Computed values

[r²SCAN] Al2GaPdIr2Hf3 (space group Amm2) (remark: doubtful: the k-mesh, or the interpolation on it, may be too coarse): RI at 589 nm = 3.708
[PET-OMat-S (machine-learned potential)] Ga3InN2As2 (space group P3m1): compression modulus = 73 GPa
[GGA-PBEsol] ordered Zn0.5Hg0.5Te (space group P3m1), +1.5% (11-20) biaxial strain: min. optical phonon freq. at Γ (imag. as negative) = 19.85 1/cm
[HSE] GdH3 (space group P63/mmc): calculated band gap Eg = 0.22 eV; vs experiment: GdH3 (P-3c1): optical gap = 2.55 eV (at an unstated temperature, by optical transmission, on a film)
[r²SCAN] CuPdSr2 (space group P21/m): free-carrier plasma energy without interband screening = 3.88 eV, minimum Drude plasma frequency over polarization directions = 3.00 eV, lowest plasmon excitation energy = 6.47 eV, −ε′/ε″ (633 nm) = 0.45, opaque-surface solar absorptance α_sol = 47 %, visible light transmission (VLT) through a 10 nm film = 43 %
[r²SCAN] La4Pd7Au (space group P-1): N_5d(EF) of La in states/(eV·La atom) = 0.63, N_4f(EF) of La in states/(eV·La atom) = 0.048, N_4d(EF) of Pd in states/(eV·Pd atom) = 0.15, N_5d(EF) of Au in states/(eV·Au atom) = 0.052
[r²SCAN] ThPd5Cd2 (space group I4/mmm): compression modulus = 135 GPa
[DFT-LDA] AgDyTe2 (space group P-421m), (100) surface plane, 3.5 Å thick layer: magnetization M = 1.25 μB per atom
[PBEsol+D3(BJ)] Ga3Zn2Mg (space group Cmmm): density of electronic states g(E) within roughly 0.2 eV on either side of the Fermi level = 0.336 states/eV per atom
[HSE] amorphous SrTiO3, N interstitial, site-averaged (remark: this method missed its lab check; a learned potential made the glass): -3 → -2 charge transition level above the valence band top, atoms fixed in the relaxed structure of charge state -3 = 1.28 eV, vertical trap depth below the conduction band edge for q = -3 → -2 = 3.56 eV
[r²SCAN] ScCu2GdO4 (space group P-3m1): effective mass of electrons in the (001) plane = 1.1 m_e, c-axis electron effective mass = 3.4 m_e
[HSE] SrGe5P6Se18 (space group Pc): calculated E_gap with SO coupling = 2.33 eV